| Compound | Space group | System | Method | Result | measured |
|---|---|---|---|---|---|
| tetragonal LiErO2 | - | (001) face, thickness t = 7.8 Å | hybrid DFT (HSE06) | max. atomic spin moment ms 2.970 μB | - |
| cubic Ca2AuBi | Fm-3m, #225 | - | r²SCAN+rVV10 | ΔEf -0.92 eV/atom | - |
| rock-salt CaS | Fm-3m, #225 | - | DFT (r2SCAN) | theoretical density 2.59 g/cm3; cohesive energy per atom 4.98 eV/atom | density = 2.59 g/cm³ (oldhamite, calculated from X-ray cell), cohesive energy = 228 kcal/mol (298 K) |
| orthorhombic Y2Ni2Ga | Immm, #71 | - | DFT (r2SCAN) | theoretical density 6.60 g/cm3; decomposition energy (negative if stable) -10 meV per atom; cohesive energy per atom 4.63 eV/atom; density of states at the Fermi level 0.57 per eV per atom | - |
| SrSiF6 | R-3m | - | r²SCAN+rVV10 | ΔEf -3.86 eV/atom | - |
| cubic VNiSn | F-43m, #216 | - | DFT (r2SCAN) | theoretical density 7.49 g/cm3; cohesive energy per atom 4.32 eV/atom; density of states at the Fermi level 0.921 per eV per atom | - |
| trigonal KNaSO4 | P3, #143 | - | DFT (r2SCAN) | computed smallest direct gap 6.14 eV | - |
| Pr2Co2Si2I | P-4m2 | - | DFT (r2SCAN) | decomposition energy (negative if stable) 2 meV per atom; density of states at the Fermi level 0.39 per eV per atom | - |
| orthorhombic HgSnS3 | C2221, #20 | - | r²SCAN+rVV10 | theoretical density 5.25 g/cm3; decomposition energy (negative if stable) 78 meV per atom; cohesive energy per atom 3.02 eV/atom | - |
| zinc-blende InP | F-43m, #216 | - | DFT (r2SCAN) | theoretical density 4.70 g/cm3; decomposition energy (negative if stable) -281 meV per atom; cohesive energy per atom 3.27 eV/atom | density = 4.81 g/cm³, cohesive energy = 3.48 eV per atom |
| fluorite CdF2 | Fm-3m, #225 | - | DFT (LDA) | cell volume per atom 12.5 Å³/atom | volume = 13.03 Å³/atom (diffraction) |
| monoclinic Co2GaS3Cl | Cm, #8 | - | DFT (r2SCAN) | ΔEf -0.66 eV/atom | - |